Calculated properties

Q: What does r2SCAN give for the CdZnTe2(110)–Re interface?
A: The interface energy per unit area is 1.79 J/m^2.

Task: estimate the r2SCAN result for ordered CaNdTe0.5Se1.5 (I4/mmm).
Answer: crystal density 5.44 g/cm³, energy above the lowest-energy combination of other phases 69 meV atom⁻¹ and DOS(EF) 0.31 per eV per atom

Task: estimate the r2SCAN+U result for CuFeCrO4 (P4_122).
Answer: band gap pressure coefficient 9.0 meV/GPa, calculated band gap volume deformation potential -1.53 eV, calculated volume deformation potential of the minimum direct band gap -1.38 eV, slope of ln(magnetic moment) vs. ln(volume) 0.10 and modulus of hydrostatic compression 170 GPa

Task: estimate the r2SCAN result for Nb2O3 (C2/c).
Answer: absorptive part of the interband relative permittivity at 0.5 eV 12, absorptive part of the interband relative permittivity at 0.75 eV 6.6, absorptive part of the interband relative permittivity at 1 eV 4.3, absorptive part of the interband relative permittivity at 1.25 eV 2.8, absorptive part of the interband relative permittivity at 1.5 eV 2.5 and absorptive part of the interband relative permittivity at 2 eV 7.2

Q: What does r2SCAN give for ScPd2Ge (Cmcm)?
A: The absorptive part of the interband relative permittivity at 0.5 eV is 29, the absorptive part of the interband relative permittivity at 0.75 eV is 46, the absorptive part of the interband relative permittivity at 1 eV is 26, the absorptive part of the interband relative permittivity at 1.25 eV is 24, the absorptive part of the interband relative permittivity at 1.5 eV is 23 and the absorptive part of the interband relative permittivity at 2 eV is 18.

Q: What does r2SCAN give for Mg16TaAl12 (R3m)?
A: The plasma frequency is 2.96 eV, the square root of the mean-square Fermi velocity is 4.03 ×10⁵ m/s, the ρ0 × λ is 26.0 ×10⁻¹⁶ Ω m², the minimum unscreened plasma frequency is 2.91 eV, the largest intraband plasma frequency is 2.98 eV and the ρ × λ (best axis) is 24.9 ×10⁻¹⁶ Ω m².

Task: estimate the r2SCAN result for TaP4 (C2/c).
Answer: ħω_p (intraband, unscreened) 3.73 eV, lowest principal unscreened plasma frequency 3.19 eV, fraction of incident sunlight absorbed by an opaque specimen 54 %, visible light transmittance of a 10 nm film 31 %, spectral extent of optical hyperbolicity 0.00 eV and mean imaginary dielectric constant ε₂ due to interband transitions at wavelengths of 800 to 2500 nm 15

Task: estimate the SOGGA11 result for TaRu (P4/nmm).
Answer: average volume per atom 16.4 A^3/atom
In the lab, TaRu (P4/mmm) shows a volume of 15.37 Å³/atom (diffraction).

Task: estimate the r2SCAN+rVV10 result for SrPdBi (Pnma).
Answer: Sr-site Vzz 0.87 ×10²¹ V/m², quadrupole asymmetry parameter for strontium 0.19, absolute value of the nuclear quadrupole coupling constant of strontium 6.38 MHz, highest zero-field quadrupole resonance frequency of the Sr nuclei 1.06 MHz, Pd-site Vzz 3.39 ×10²¹ V/m² and quadrupole asymmetry parameter for palladium 0.37

Task: estimate the r2SCAN result for Ga2TeS2 (I4_1md).
Answer: crystal density 4.21 g/cm³, energy above the lowest-energy combination of other phases -21 meV atom⁻¹ and cohesive energy (E_coh) 3.45 eV atom⁻¹

Task: estimate the r2SCAN result for Ba8SiO6 (I4/mmm).
Answer: enthalpy of formation -2.27 eV atom⁻¹

Q: What does PET-OMat-S (machine-learned potential) give for SrCaIr4Ge4 (Cmmm) (+0.5% biaxial strain in the (001) plane)?
A: The lowest zone-center optical phonon frequency (negative if imaginary) is 69.11 1/cm.

Task: estimate the r2SCAN result for CaHgPb (P6_3/mmc).
Answer: ħω_p (intraband, unscreened) 4.01 eV, lowest principal unscreened plasma frequency 3.30 eV, energy of the lowest-lying plasmon 10.50 eV, plasmonic quality factor −ε1/ε2 at 633 nm 0.33, fraction of incident sunlight absorbed by an opaque specimen 35 % and visible light transmittance of a 10 nm film 21 %

Q: What does a dielectric-dependent hybrid with spin–orbit coupling give for the junction between La0.5Y0.5ScO3 and BaSn0.25Ti0.75O3, strained to BaSn0.25Ti0.75O3 (001)?
A: The band offset VBM(La0.5Y0.5ScO3) − VBM(BaSn0.25Ti0.75O3) is -0.130 eV, the calculated Eg(La0.5Y0.5ScO3) is 6.244 eV and the calculated Eg(BaSn0.25Ti0.75O3) is 3.471 eV.

Task: estimate the r2SCAN result for Sc5CoCu2 (Pbam).
Answer: Sc-3d N(EF) per eV per Sc atom 0.84, Co-3d N(EF) per eV per Co atom 0.35 and Cu-3d N(EF) per eV per Cu atom 0.12

Q: What does PBE0 give for ZrSnO4 (Cmmm)?
A: The static relative permittivity is 17.8.

Q: What does r2SCAN+rVV10 with HSE06 band edges give for interstitial H in 3R-MoSeS (R3m) (in the growth that favours it most) (remark: further charges may be stable)?
A: The defect formation energy with EF halfway between the VBM and CBM is 1.87 eV.

Task: estimate the r2SCAN+D3(BJ) result for PdGeSe4 (P2/m) (+3% biaxial strain in the (100) plane).
Answer: lattice parameter a 6.056 angstrom, unit-cell parameter b 3.735 angstrom, unit-cell parameter c 6.446 angstrom, crystal density 5.982 g/cm³, average distance from each atom to its closest neighbor 2.535 angstrom and shortest center-to-vertex distance in the Ge coordination polyhedron 2.548 angstrom

Task: estimate the r2SCAN result for Fe2VGa (P4/mmm).
Answer: absorptive part of the interband relative permittivity at 0.5 eV 56, absorptive part of the interband relative permittivity at 0.75 eV 45, absorptive part of the interband relative permittivity at 1 eV 34, absorptive part of the interband relative permittivity at 1.25 eV 38, absorptive part of the interband relative permittivity at 1.5 eV 37 and absorptive part of the interband relative permittivity at 2 eV 34

Q: What does r2SCAN+rVV10 give for C8H18Cl2Cu2S2 (P2_1/c)?
A: The K/G is 2.51, the longitudinal speed of sound is 4.53 km s⁻¹, the sound velocity vT (shear mode) is 2.31 km s⁻¹, the mean sound velocity vm is 2.59 km s⁻¹, the θD is 366 K and the minimum lattice thermal conductivity κ_min is 1.1 W m⁻¹ K⁻¹.

Task: estimate the r2SCAN result for CsIn3F10 (Pmma).
Answer: pressure coefficient dω/dp of the highest optical phonon 6.2 cm-1/GPa, Grüneisen parameter γi of the highest-wavenumber mode 0.47, smallest Gruneisen parameter of phonon modes at 50 cm-1 and above -1.7 and bulk modulus (K) 44 GPa

Q: What does r2SCAN give for NaLiZn3O4 (Cm)?
A: The K/G is 2.33, the longitudinal speed of sound is 5.62 km s⁻¹, the sound velocity vT (shear mode) is 2.94 km s⁻¹, the mean sound velocity vm is 3.28 km s⁻¹, the θD is 435 K and the minimum lattice thermal conductivity κ_min is 1.3 W m⁻¹ K⁻¹.

Q: What does r2SCAN+U give for LiMnPO4 (Cmcm)?
A: The absolute value of the nuclear quadrupole coupling constant of manganese is 24.1 MHz, the highest zero-field quadrupole resonance frequency of the Mn nuclei is 6.57 MHz, the P-site Vzz is -1.49 ×10²¹ V/m² and the quadrupole asymmetry parameter for phosphorus is 0.83.

Q: What does r2SCAN+D4 give for KLiO(010) (Cmce) (9.5 Å film)?
A: The calculated minimum direct band gap is 2.181 eV.

Q: What does r2SCAN+rVV10 with HSE06 band edges give for O on N's site in C9H10N4S2 (P-1) (site 2i at 0.39 0.29 0.87) (remark: further charges may be stable)?
A: The transition level (+/−) above Ev is 2.03 eV and the transition level (+/−) below Ec is 2.18 eV.

Q: What does r2SCAN give for NaAgOsCl6 (P-31c)?
A: The average volume per atom is 23.7 A^3/atom.

Q: What does r2SCAN+rVV10 with HSE06 band edges give for P63/mmc Co(10-10) on P4/nmm LaOF(001), fit 3 (remark: this method failed a lab check: a barrier's change between two metals on one substrate)?
A: The Ec − EF at the interface is 3.45 eV and the EF − Ev at the interface is 2.95 eV.

Q: What does r2SCAN give for La2C2Bi (C2/c)?
A: The mean Bader charge on lanthanum atoms is 1.68 e, the mean Bader charge on carbon atoms is -0.92 e and the mean Bader charge on bismuth atoms is -1.52 e.

Q: What does r2SCAN+rVV10 give for Rb3Tm2BiS6 (C2/m)?
A: The per-atom electron population of the occupied Rb(4p) states is 6.0, the VBM-referenced center of mass of the occupied Rb 4p partial DOS is -10.37 eV, the per-atom electron population of the occupied Tm(5d) states is 1.8, the per-atom electron population of the occupied Bi(6s) states is 2.0, the VBM-referenced center of mass of the occupied Bi 6s partial DOS is -9.34 eV and the per-atom electron population of the occupied Bi(6p) states is 2.1.

Q: What does r2SCAN give for RbAsBrF3 (P-1)?
A: The shortest As–F bond length is 1.76 angstrom, the shortest Rb–F bond length is 2.90 angstrom and the shortest As–Br bond length is 3.00 angstrom.

Task: estimate the r2SCAN result for L12 Zr3Al(111) (outermost layer Zr3Al, subsurface Zr3Al).
Answer: outward displacement of the outermost Zr atoms relative to the slab centre -0.07 angstrom and outward displacement of the outermost Al atoms relative to the slab centre -0.03 angstrom

Task: estimate the LDA (VWN) result for AsSb (P6_3/mmc).
Answer: DOS within ~0.2 eV of EF 0.456 states/eV per atom and Fermi-surface average of vF 9.431 10⁵ m/s